Simulation summary

Within DFT-r2SCAN, ordered Ba<sub>0.375</sub>Sr<sub>0.125</sub>Ca<sub>0.5</sub> (#31) is found to have a Sr magnetic moment of -0.04 μ_B.
Within r2SCAN+SOC, K<sub>2</sub>PdTe<sub>2</sub> (#71) is found to have a SOC-induced valence-band spin splitting of 0.00 meV, a valence-band spin-splitting strength α<sub>v</sub> of 0.00 eV Å, a spin-splitting energy ΔE (CB) of 0.00 meV and a SOC-induced spin-splitting parameter α (conduction band) of 0.00 eV Å.
Within DFT-PBE, orthorhombic SiSe2 (Ibam) is found to have a heat of formation of -0.46 eV per atom. Experimentally, it has a formation enthalpy of -180 kJ/mol (298 K, thermochemical tables).
Within DFT-r2SCAN, GdCo (#166) is found to have a volume per atom of 23.3 Å3/atom.